First-principles data

Mn₂NbV₃(PO₄)₆ (space group P1)
functional: r²SCAN+U
DOS effective mass m_d* of the conduction band: 16 m0
N_c at 300 K: 1.7e+21 per cm³
energy separation to the next conduction band of the same spin: 0.02 eV
effective mass of holes: 45 m0
density of states effective mass of holes: 13 m0
hole effective density of states (Nv) at 300 K: 1.2e+21 per cm³

AgSbTe2 (space group R-3m)
functional: r²SCAN+rVV10
real part of the relative permittivity at 633 nm: 17
imaginary part of the dielectric function at 633 nm: 76

Ca₃Ga₄O₉ (space group Cmm2), (131)-oriented surface
functional: DFT (r2SCAN)
remark: may be polar
specific surface energy: 1.2 J/m2

ReRuP (space group Pnma)
functional: DFT (r2SCAN)
density: 13.33 g/cc
energy relative to competing phases: 76 meV atom⁻¹
cohesive energy per atom: 6.09 eV/atom
electronic density of states at the Fermi level N(E_F): 0.18 per eV per atom

AlB2-type MgB₂
functional: r²SCAN + spin-orbit coupling
remark: The undoped crystal's own electrons and holes change the coefficient by 10 μV/K or more up to 10²¹ per cm³ at 300 K, up to 10²¹ at 600 K and up to 10²¹ at 900 K, and the second set's often at heavier doping and lower temperature too. Those values hang on the overlap, and on giving electrons and holes the same relaxation time. r2SCAN can close a real gap. HSE06 gives these bands no gap
Seebeck coefficient at zero doping and 300 K with 1/τ(E) ∝ DOS(E): 1 μV/K
Seebeck coefficient at zero doping and 600 K with 1/τ(E) ∝ DOS(E): 1 μV/K
Seebeck coefficient at zero doping and 900 K with 1/τ(E) ∝ DOS(E): 1 μV/K

NdPaC₂ (space group R3̄m)
functional: hybrid DFT (HSE06)
remark: 4f moments left out
magnetic moment per atom: 0.0 Bohr magnetons per atom

Ge₃Se₂S (space group C2/m)
functional: HSE06 + spin-orbit coupling
Seebeck coefficient at zero doping and 300 K with 1/τ(E) ∝ DOS(E): 260 μV/K
Seebeck coefficient at zero doping and 600 K with 1/τ(E) ∝ DOS(E): 174 μV/K
Seebeck coefficient at zero doping and 900 K with 1/τ(E) ∝ DOS(E): 137 μV/K

Ni₇O₈ (space group Fm3̄m)
functional: DFT (r2SCAN)
elastic shear modulus: 95 GPa
E: 244 GPa

Fr₂AgScBr₆ (space group Fm3̄m)
functional: r²SCAN+rVV10
V_zz(Fr): 0.00 ×10²¹ V/m²
V_zz(Ag): 0.00 ×10²¹ V/m²
V_zz(Sc): 0.00 ×10²¹ V/m²
V_zz(Br): 18.3 ×10²¹ V/m²
bromine electric field gradient (EFG) asymmetry parameter: 0.00
abs(C_Q) for Br: 136 MHz

huebnerite MnWO₄
functional: DFT (PBE)
spin moment per Mn atom: 3.97 μ_B
measured: ordered moment = 4.6 μB (for Mn, at a low temperature, by neutron powder diffraction, on a polycrystal)

Zr₅CoSb₃ (space group P6₃/mcm), (101̄0)-oriented surface
functional: DFT (r2SCAN)
specific surface energy: 1.1 J/m2

wurtzite GaP (space group P63mc)
functional: DFT (r2SCAN)
specific heat capacity at 300 K: 0.434 kJ/(kg K)

ordered Sn₀.₅Ge₀.₅ (space group F4̄3m)
functional: r²SCAN+rVV10
Wulff shape elongation: 1
particle flatness (Wulff model): 1
Wulff-shape surface energy Σγ_hkl A_hkl/ΣA_hkl: 0.98 J/m2
E_f of a 5 nm nanoparticle: 0.242 eV/atom
sphericity of the Wulff shape: 0.98
area fraction of {100} facets in the Wulff shape: 4 %

Mn5Si3-type Y₅Si₃(101̄0)/cubic BaSnO₃(100) stack
functional: r²SCAN+rVV10 with HSE06 band edges
remark: this method failed a lab check: a barrier's change between two metals on one substrate
n-SBH: -0.882 eV
p-SBH: 3.47 eV

tetragonal ZnGeAs₂(110) covered by tetragonal Ga₂AsP(112) [zincblende (110)], coincidence cell 2
functional: r²SCAN+rVV10
remark: not checked against measurements
hole barrier from Ga₂AsP into ZnGeAs₂: -0.29 eV
electron barrier from ZnGeAs₂ into Ga₂AsP: 0.50 eV

InGaZnO₄ (space group P2/m), complex formed by a Ga vacancy and the H interstitial, ordered alloy structure
functional: hybrid DFT (HSE06)
remark: v_Ga can rearrange into a lower defect
pairing energy (positive if bound) for V_Ga³⁻ + Hᵢ¹⁺ -> (V_Ga–Hᵢ)²⁻: 2.71 eV

Mg14MnSn (space group Amm2)
functional: DFT (r2SCAN)
formation energy per atom: 0.0 eV/atom

LiBaAs (space group P6̄m2), O on the As site, Δμ at the growth limit of lowest defect ΔH_f
functional: r²SCAN+rVV10 with HSE06 band edges
formation energy for E_F in the middle of the band gap: 1.45 eV

SrIrRh2Ga4 (space group R-3m), Na substituting for Sr, 1 in 4
functional: DFT (PBEsol)
substitutional energy: 1.5 eV

VS₂ (space group P6₃/mmc), keeping the NbS₂ lattice
functional: HSE06+D3(BJ)
min. optical phonon freq. at Γ (imag. as negative): 30.82 cm^-1

Sr₂Pt₄As₂P (space group I4̄m2)
functional: DFT (r2SCAN)
Im ε_inter at ħω = 0.5 eV: 27
Im ε_inter at ħω = 0.75 eV: 23
Im ε_inter at ħω = 1 eV: 29
Im ε_inter at ħω = 1.25 eV: 21
Im ε_inter at ħω = 1.5 eV: 18
Im ε_inter at ħω = 2 eV: 16

Cu₆AuZn₅ (space group Immm)
functional: DFT (r2SCAN)
elastic shear modulus: 34.3 GPa
E: 95.1 GPa
Poisson's ratio σ: 0.39
density: 9.78 g/cc
K: 140 GPa
Ranganathan–Ostoja-Starzewski anisotropy index: 15

LaAgOS (space group P4/nmm), La vacancy, in the growth that favours it most
functional: r²SCAN with HSE06 band edges
remark: The perfect crystal gains by a distortion that a defect or a carrier set off in another calculation, so it is probably unstable at 0 K, and these numbers are for the undistorted form
E_f(q = 0, E_F = E_VBM): 6.24 eV
E_f(q = -1, E_F = E_VBM): 6.26 eV
E_f(q = -2, E_F = E_VBM): 6.35 eV
E_f(q = -3, E_F = E_VBM): 6.54 eV

CdAl₄As₄Se (space group R3m)
functional: PET-OMat-S (machine-learned potential)
mean atomic volume: 25 Å^3/atom

Li₂SrCu₂As₂ (space group R3̄m)
functional: DFT (r2SCAN)
Drude plasma energy ħΩ_p: 1.65 eV
root mean square (RMS) electron velocity on the Fermi surface: 4.18 ×10⁵ m/s
product of electrical resistivity ρ and carrier mean free path λ: 81.0 ×10⁻¹⁶ Ω m²
lowest free-carrier plasma energy: 1.33 eV
largest intraband plasma frequency: 1.79 eV
ρλ along the most favorable axis: 72.7 ×10⁻¹⁶ Ω m²

NaLuS₂ (space group R3̄m), S vacancy
functional: r²SCAN with HSE06 band edges
remark: further charges may be stable
emission bandwidth at 300 K for hole capture by a center of charge +1: 0.52 eV

V₄InC₂Sb (space group P6̄m2)
functional: hybrid DFT (HSE06)
density of states within about 0.2 eV of the Fermi energy: 0.436 states/eV per atom

BaCuS₂ (space group P4/nmm)
functional: DFT (r2SCAN)
incompressibility: 59 GPa

Mg₃CdZn₃O₇ (space group R3m), +2.4% (0001) biaxial strain
functional: DFT (r2SCAN)
mean atomic volume: 13 Å^3/atom

cubic TmAu(110)/rhombohedral ScBO₃(101̄1) stack
functional: r²SCAN+rVV10
remark: this method failed a lab check: work of separation
work of separation (WoS): 1.45 J/m2

Ca₄LaTe₅ (space group I4/mmm)
functional: r²SCAN+rVV10
V_zz(La): 2.21 ×10²¹ V/m²
lanthanum electric field gradient (EFG) asymmetry parameter: 0.00
abs(C_Q) for La: 11.0 MHz
highest NQR transition frequency for La: 2.36 MHz

AgNbF6 (space group C2/m)
functional: DFT (r2SCAN)
Ag 4d electron count per atom (filled states): 9.9
DOS-weighted average of E − E_VBM over occupied Ag 4d states: -0.61 eV
Nb 4d electron count per atom (filled states): 2.2
DOS-weighted average of E − E_VBM over occupied Nb 4d states: -5.79 eV
F 2p electron count per atom (filled states): 5.5
DOS-weighted average of E − E_VBM over occupied F 2p states: -4.30 eV